Simulation summary

CaK4O12U3 (space group #229), conduction electrons; r2SCAN + SOC (remark: The undoped crystal's own electrons and holes change the coefficient by 10 μV/K or more up to 10¹⁸ per cm³ at 900 K, and the second set's often at heavier doping and lower temperature too. Those values hang on the gap, and on giving electrons and holes the same relaxation time. r2SCAN usually makes a gap too narrow; The electrons are so heavy that they may hop rather than move in bands, which the calculation assumes); 900 K Seebeck coefficient when doped to 1e+18 carriers per cubic centimeter: -883 uV/K; 900 K Seebeck coefficient when doped to 1e+19 carriers per cubic centimeter: -700 uV/K; 900 K Seebeck coefficient when doped to 1e+20 carriers per cubic centimeter: -502 uV/K; 900 K Seebeck coefficient when doped to 1e+21 carriers per cubic centimeter: -306 uV/K
AuRh7 (space group #225), uniaxial strain ∥ [110]: +2.4%; GFN1-xTB (tight binding); strain energy E_s: 3.090 meV atom⁻¹; uniaxial stress σ (positive in tension): 2.202 GPa
FeMg30NiO32 (space group #123); r2SCAN+U; B_0: 168 GPa
CeK3Pb2Se6 (space group #12); r2SCAN+rVV10; average Bader volume per K atom: 21.7 Å3; average Bader volume per Pb atom: 25.0 Å3; average Bader volume per Ce atom: 19.8 Å3; average Bader volume per Se atom: 38.3 Å3
PPtY (space group #187); r²SCAN; CIELAB lightness L*: 70; a* value: 4; CIELAB chroma C*: 7
KMnNpTe3 (space group #11); r2SCAN+rVV10 shifted to the HSE06 gap; long-wavelength index of refraction: 2.56; ε_inf: 6.53; real refractive index (589 nm): 3.11; birefringence in the long-wavelength limit: 0.366; optical anisotropy Δn (589 nm): 1.192; direct-transition absorption onset at α = 1 × 10⁴ cm⁻¹: 1.96 eV
Ag2BaGeSSe3 (space group #1); r2SCAN + SOC (remark: The undoped crystal's own electrons and holes change the coefficient by 10 μV/K or more up to 10¹⁹ per cm³ at 900 K, and the second set's often at heavier doping and lower temperature too. Those values hang on the gap, and on giving electrons and holes the same relaxation time. r2SCAN usually makes a gap too narrow. HSE06 gives these bands a gap of 1.13 eV); S (undoped, 300 K): 38 uV/K; S (undoped, 600 K): -11 uV/K; S (undoped, 900 K): -13 uV/K
Fe2Rh (space group I4/mmm); r2SCAN + SOC; spin magnetization: 2.13 T
Ca2P2O7 (space group P21/c); r²SCAN; number of electrons in occupied 3p states per P atom: 1.1; P 3p-band center vs. VBM (occupied states): -4.89 eV; number of electrons in occupied 2p states per O atom: 5.1; O 2p-band center vs. VBM (occupied states): -2.47 eV
Cl6InNaTl2 (space group #14); r2SCAN+rVV10; hole effective mass at 2° from the c* axis: 1.3 m_e; hole effective mass along the b axis: 1.9 m_e; hole effective mass at 2° from the a axis: 4.6 m_e
As2Se7Si (space group #1); r2SCAN+rVV10; mass density: 4.18 g/cm³; energy above the lowest-energy combination of other phases: 35 meV atom⁻¹; E_coh per atom: 3.17 eV/atom
Au4Ba3Ga2In2 (space group #164); r²SCAN; formation enthalpy: -0.60 eV/atom
NaPTeO5 (space group P-1), electrons; r2SCAN + SOC; 300 K Seebeck coefficient when doped to 1e+18 carriers per cubic centimeter: -604 uV/K; 300 K Seebeck coefficient when doped to 1e+19 carriers per cubic centimeter: -407 uV/K; 300 K Seebeck coefficient when doped to 1e+20 carriers per cubic centimeter: -216 uV/K; 300 K Seebeck coefficient when doped to 1e+21 carriers per cubic centimeter: -66 uV/K
BaP2W2 (space group #139); r²SCAN (remark: elastically unstable); single-crystal elastic constant C11: 130 GPa; single-crystal elastic constant C12: 182 GPa; single-crystal elastic constant C13: 57.5 GPa; single-crystal elastic constant C33: 147 GPa; single-crystal elastic constant C44: 36.3 GPa; single-crystal elastic constant C66: 101 GPa
anti-Ruddlesden-Popper Na4OI2(001) covered by trigonal SnS2(0001); r2SCAN+rVV10; W_sep: 0.196 J/m^2; shortest interatomic distance across the interface: 3.63 Å; interfacial dipole energy: 0.818 eV
AgF8KTl2 (space group #47); r²SCAN; average Bader volume per K atom: 17.3 Å3; average Bader volume per Tl atom: 14.5 Å3; average Bader volume per Ag atom: 19.9 Å3; average Bader volume per F atom: 13.2 Å3
DyFr2I6Na (space group #225); r2SCAN+rVV10; atomic volume: 44.6 A^3/atom
BiSSn (space group #12); HSE; computed band gap: 0.00 eV
Mn3Sn (space group P63/mmc); rVV10; atomic volume: 14.1 A^3/atom; vs experiment: volume 15.77 Å³/atom (diffraction)
HfO4Sn (space group #13), temperature: 300; Boltzmann equation in r2SCAN; average lattice thermal conductivity at 300 K (r2SCAN): 15.9 W/(m·K); 300 K lattice thermal conductivity (LTC) in the lowest-κ direction from r2SCAN Boltzmann transport calculations: 12.52 W/(m·K); κ_L anisotropy (max/min) at 300 K from the r²SCAN phonon BTE: 1.50; mean phonon Γ/ω at 300 K (r2SCAN BTE): 1.09 %; proportion of κ_L due to wave-like phonon tunnelling at 300 K (Boltzmann equation, r2SCAN): 1.95 %
glassy Si0.75Zr0.16P0.09O2.045; r2SCAN+rVV10 (remark: a learned potential made the glass); ρ: 2.606 g/cm³; elastic modulus: 62.897 GPa; avg. CN of cations: 4.204; average bond length: 1.694 Å; formation energy per atom: -3.003 eV/atom
In6Sc5Y (space group #71); r²SCAN; closest Sc–In contact distance: 3.10 Å; closest Y–In contact distance: 3.20 Å
CaCu2Pd4 (space group #139); r²SCAN; unscreened intraband plasma energy: 4.07 eV; minimum Drude plasma frequency over polarization directions: 3.65 eV; lowest plasmon energy ħω_pl: 7.64 eV; −ε′/ε″ (633 nm): 0.15; fraction of incident sunlight absorbed by an opaque specimen: 42 %; visible light transmission (VLT) through a 10 nm film: 30 %
Al3Pt2Rh (space group #123); optB86b-vdW; density of electronic states g(E) within roughly 0.2 eV on either side of the Fermi level: 0.393 states/eV per atom
AgCuP4 (space group #14), temperature: 600, bands: hse06, carriers: holes, doping: 19; perturbation theory (r2SCAN); ε_∞ used in AMSET: 14.0
As2B2In3P3 (space group #44); HSE; computed E_g^dir: 0.725 eV
NaO3V (space group #161); r²SCAN; mass density: 3.78 g/cm³; energy above the lowest-energy combination of other phases: 64 meV atom⁻¹; E_coh per atom: 5.29 eV/atom; vs experiment: NaO3V (β, metamunirite, Pnma): density 2.92 g/cm³ (calculated from unit cell, X-ray)
AsHfPd5 (space group #123); r²SCAN; Hf-5d N(E_F) per eV per Hf atom: 0.38; Pd-4d N(E_F) per eV per Pd atom: 0.23; As-4s N(E_F) per eV per As atom: 0.13; As-4p N(E_F) per eV per As atom: 0.58
Mn6TiV5 (space group #65); r²SCAN; number of electrons in occupied 3d states per Ti atom: 3.0; occupied Ti 3d band center relative to the Fermi level: -1.89 eV; number of electrons in occupied 3d states per V atom: 3.9; occupied V 3d band center relative to the Fermi level: -2.04 eV; number of electrons in occupied 3d states per Mn atom: 5.8; occupied Mn 3d band center relative to the Fermi level: -2.42 eV
Al2O7Si2 (space group #12), conduction electrons; r2SCAN + SOC; maximum power factor divided by relaxation time at 300 K: 2.7 ×10¹⁰ W/(m K² s); maximum power factor divided by relaxation time at 600 K: 7.6 ×10¹⁰ W/(m K² s); maximum power factor divided by relaxation time at 900 K: 14 ×10¹⁰ W/(m K² s)
cubic TaIr3(100) covered by face-centered cubic Rh(100), fit 2; r2SCAN+rVV10; W_sep: 7.36 J/m^2; shortest interatomic distance across the interface: 2.71 Å; work function of Rh minus that of TaIr3: 0.0755 eV
Au2Sc5Si2 (space group #64); r²SCAN; product of resistivity and electron mean free path along the least favourable axis: 58.7 ×10⁻¹⁶ Ω m²